DFT results

At the r²SCAN level, double perovskite Ca$_{2}$AlTaO$_{6}$ shows a heat capacity C$_{v}$ at 50 K of 20 J/(mol K), a heat capacity C$_{v}$ at 100 K of 70 J/(mol K), a heat capacity C$_{v}$ at 200 K of 147 J/(mol K), a heat capacity C$_{v}$ at 298 K of 188 J/(mol K), a heat capacity C$_{v}$ at 600 K of 230 J/(mol K) and a heat capacity C$_{v}$ at 1000 K of 242 J/(mol K). According to r²SCAN, tetragonal Ca$_{4}$SbPO (space group No. 107) has a heat capacity C$_{v}$ at 50 K of 44.1 J/(mol K), a heat capacity C$_{v}$ at 100 K of 100.1 J/(mol K), a heat capacity C$_{v}$ at 200 K of 144.9 J/(mol K), a heat capacity C$_{v}$ at 298 K of 159.6 J/(mol K), a heat capacity C$_{v}$ at 600 K of 170.8 J/(mol K) and a heat capacity C$_{v}$ at 1000 K of 172.9 J/(mol K). At the r²SCAN level, monoclinic Cu$_{2}$HfTe$_{2}$Se (space group No. 12) shows a heat capacity C$_{v}$ at 50 K of 60.6 J/(mol K), a heat capacity C$_{v}$ at 100 K of 111.6 J/(mol K), a heat capacity C$_{v}$ at 200 K of 138.0 J/(mol K), a heat capacity C$_{v}$ at 298 K of 144.0 J/(mol K), a heat capacity C$_{v}$ at 600 K of 148.2 J/(mol K) and a heat capacity C$_{v}$ at 1000 K of 149.4 J/(mol K). At the r2SCAN+rVV10 level, tetragonal BaMn$_{2}$Bi$_{2}$ (space group No. 139) shows a heat capacity C$_{v}$ at 50 K of 67.5 J/(mol K), a heat capacity C$_{v}$ at 100 K of 102.0 J/(mol K), a heat capacity C$_{v}$ at 200 K of 118.0 J/(mol K), a heat capacity C$_{v}$ at 298 K of 121.5 J/(mol K), a heat capacity C$_{v}$ at 600 K of 124.0 J/(mol K) and a heat capacity C$_{v}$ at 1000 K of 124.5 J/(mol K). According to r²SCAN, full-Heusler Pd$_{2}$MnSn has a heat capacity C$_{v}$ at 50 K of 43.6 J/(mol K), a heat capacity C$_{v}$ at 100 K of 76.4 J/(mol K), a heat capacity C$_{v}$ at 200 K of 92.8 J/(mol K), a heat capacity C$_{v}$ at 298 K of 96.4 J/(mol K), a heat capacity C$_{v}$ at 600 K of 98.8 J/(mol K) and a heat capacity C$_{v}$ at 1000 K of 99.6 J/(mol K). According to r²SCAN, TbCuSO7H3 (space group Pnma) has a heat capacity C$_{v}$ at 50 K of 38 J/(mol K), a heat capacity C$_{v}$ at 100 K of 84 J/(mol K), a heat capacity C$_{v}$ at 200 K of 152 J/(mol K), a heat capacity C$_{v}$ at 298 K of 196 J/(mol K), a heat capacity C$_{v}$ at 600 K of 260 J/(mol K) and a heat capacity C$_{v}$ at 1000 K of 287 J/(mol K). At the r²SCAN level, β-CdP2 (space group P43212) shows a heat capacity C$_{v}$ at 50 K of 19.8 J/(mol K), a heat capacity C$_{v}$ at 100 K of 36.9 J/(mol K), a heat capacity C$_{v}$ at 200 K of 57.3 J/(mol K), a heat capacity C$_{v}$ at 298 K of 65.7 J/(mol K), a heat capacity C$_{v}$ at 600 K of 72.3 J/(mol K) and a heat capacity C$_{v}$ at 1000 K of 73.8 J/(mol K). In the lab, CdP2 (P43212) shows a heat capacity of 68.19 J/(mol K) (300 K). At the r²SCAN level, trigonal Ca$_{4}$Ta$_{2}$O$_{9}$ (space group No. 165) shows a heat capacity C$_{v}$ at 50 K of 39 J/(mol K), a heat capacity C$_{v}$ at 100 K of 117 J/(mol K), a heat capacity C$_{v}$ at 200 K of 232 J/(mol K), a heat capacity C$_{v}$ at 298 K of 291 J/(mol K), a heat capacity C$_{v}$ at 600 K of 350 J/(mol K) and a heat capacity C$_{v}$ at 1000 K of 364 J/(mol K). At the r²SCAN level, tetragonal LaIrP (space group No. 109) shows a heat capacity C$_{v}$ at 50 K of 30.3 J/(mol K), a heat capacity C$_{v}$ at 100 K of 51.3 J/(mol K), a heat capacity C$_{v}$ at 200 K of 66.0 J/(mol K), a heat capacity C$_{v}$ at 298 K of 70.5 J/(mol K), a heat capacity C$_{v}$ at 600 K of 73.8 J/(mol K) and a heat capacity C$_{v}$ at 1000 K of 74.4 J/(mol K). According to r²SCAN, monoclinic YSc$_{3}$O$_{6}$ (space group No. 11) has a heat capacity C$_{v}$ at 50 K of 14 J/(mol K), a heat capacity C$_{v}$ at 100 K of 62 J/(mol K), a heat capacity C$_{v}$ at 200 K of 149 J/(mol K), a heat capacity C$_{v}$ at 298 K of 192 J/(mol K), a heat capacity C$_{v}$ at 600 K of 233 J/(mol K) and a heat capacity C$_{v}$ at 1000 K of 243 J/(mol K). According to r2SCAN+rVV10, tetragonal Cu$_{2}$InAlTe$_{4}$ (space group No. 121) has a heat capacity C$_{v}$ at 50 K of 82.4 J/(mol K), a heat capacity C$_{v}$ at 100 K of 142.4 J/(mol K), a heat capacity C$_{v}$ at 200 K of 180.0 J/(mol K), a heat capacity C$_{v}$ at 298 K of 190.4 J/(mol K), a heat capacity C$_{v}$ at 600 K of 196.8 J/(mol K) and a heat capacity C$_{v}$ at 1000 K of 198.4 J/(mol K). According to r²SCAN, monoclinic Ba$_{2}$Cu$_{3}$VS$_{6}$ (space group No. 15) has a heat capacity C$_{v}$ at 50 K of 108 J/(mol K), a heat capacity C$_{v}$ at 100 K of 184 J/(mol K), a heat capacity C$_{v}$ at 200 K of 251 J/(mol K), a heat capacity C$_{v}$ at 298 K of 274 J/(mol K), a heat capacity C$_{v}$ at 600 K of 293 J/(mol K) and a heat capacity C$_{v}$ at 1000 K of 296 J/(mol K). According to r²SCAN, gamma-dimagnesium silicate (Mg2SiO4) has a heat capacity C$_{v}$ at 50 K of 3.5 J/(mol K), a heat capacity C$_{v}$ at 100 K of 24.5 J/(mol K), a heat capacity C$_{v}$ at 200 K of 79.1 J/(mol K), a heat capacity C$_{v}$ at 298 K of 114.1 J/(mol K), a heat capacity C$_{v}$ at 600 K of 154.7 J/(mol K) and a heat capacity C$_{v}$ at 1000 K of 166.6 J/(mol K). Experiment gives it a heat capacity of 117.2 J/(mol K) (powder, 306 K, differential scanning calorimetry). According to r²SCAN, trigonal Li$_{14}$P$_{2}$O$_{3}$N$_{6}$ (space group No. 147) has a heat capacity C$_{v}$ at 50 K of 12 J/(mol K), a heat capacity C$_{v}$ at 100 K of 85 J/(mol K), a heat capacity C$_{v}$ at 200 K of 282 J/(mol K), a heat capacity C$_{v}$ at 298 K of 410 J/(mol K), a heat capacity C$_{v}$ at 600 K of 552 J/(mol K) and a heat capacity C$_{v}$ at 1000 K of 595 J/(mol K). According to r²SCAN, Bi12SnO20 (space group I23) has a heat capacity C$_{v}$ at 50 K of 221 J/(mol K), a heat capacity C$_{v}$ at 100 K of 399 J/(mol K), a heat capacity C$_{v}$ at 200 K of 601 J/(mol K), a heat capacity C$_{v}$ at 298 K of 696 J/(mol K), a heat capacity C$_{v}$ at 600 K of 785 J/(mol K) and a heat capacity C$_{v}$ at 1000 K of 808 J/(mol K). At the r²SCAN level, BaCaSn (space group P4/nmm) shows a heat capacity C$_{v}$ at 50 K of 40.2 J/(mol K), a heat capacity C$_{v}$ at 100 K of 61.2 J/(mol K), a heat capacity C$_{v}$ at 200 K of 70.8 J/(mol K), a heat capacity C$_{v}$ at 298 K of 72.9 J/(mol K), a heat capacity C$_{v}$ at 600 K of 74.4 J/(mol K) and a heat capacity C$_{v}$ at 1000 K of 74.7 J/(mol K).